When a Te dopant on a Ga site (Te_Ga) in a-Ga₀.₄O₀.₆ is calculated with hybrid DFT (HSE06) (remark: this method missed its lab check; a learned potential made the glass; only 2 of 6 sites gave a value), the σ of the vertical level E − E_V over sites, q = +3 → +2 is 0.06 eV. When Cr on Sr's site in Sr4Se3S (space group R-3m) (site 6c at 0 0 0.13) is calculated with r2SCAN+rVV10 with HSE06 band edges, the full width at half maximum of the emission band at 300 K for electron capture at charge +1 is 0.52 eV. We ran PET-OMAD-S (machine-learned potential) on Sr₂AlGeP (space group P2₁/m, no. 11) and found that its lowest zone-centre optic mode frequency (negative when imaginary) is 41.18 cm-1, its lattice thermal conductivity at 300 K, averaged over x, y and z is 1.324 W/mK and its mean phonon thermal conductivity κ_ph at 300 K, excluding phonon-isotope scattering is 1.330 W/mK. When ferroelectric LiTaO₃ is calculated with B3LYP, the theoretical widest band gap in the vicinity of the Fermi level is 5.733 eV and the theoretical HOMO-LUMO gap is 5.733 eV. When LiTaO3 (R3c) is measured, the band gap is 4.5 eV (UV absorption edge). When YCuSb (space group P6̄m2, no. 187) is calculated with DFT (r2SCAN), the C11 is 182 GPa, the C12 is 84.1 GPa, the C13 is 37.8 GPa, the C33 is 129 GPa and the C44 is 51.1 GPa. When Sr₄Sn₃VO₁₂ (space group Fmmm, no. 69) is calculated with r2SCAN+U, the theoretical VBM–CBM gap is 1.11 eV. When F vacancy in SrCaF4 (space group R-3m) (site 6c at 0 0 0.13) is calculated with r2SCAN with HSE06 band edges, the zero-phonon transition energy for hole capture by the q = 0 defect is 7.52 eV, the reorganisation energy λ for hole capture by a centre of charge 0 is 1.77 eV, the mean phonon energy of the q → q + 1 hole-capture transition with q = 0 is 36 meV, the lower limit of the Huang-Rhys parameter for hole capture at q = 0 is 49.0, the crossing-point barrier for nonradiative multiphonon hole capture by the center in charge state 0 is 4.68 eV and the PL peak position for radiative hole capture by the 0 charge state is 5.75 eV. We ran r2SCAN+rVV10 on a-Si₀.₅S₀.₅ (remark: a learned potential made the glass) and found that its harmonic phonon specific heat at 100 K is 0.324 J/(g K), its harmonic phonon specific heat at 150 K is 0.459 J/(g K), its harmonic phonon specific heat at 200 K is 0.559 J/(g K), its harmonic phonon specific heat at 250 K is 0.630 J/(g K), its harmonic phonon specific heat at 300 K is 0.678 J/(g K) and its harmonic phonon specific heat at 400 K is 0.736 J/(g K).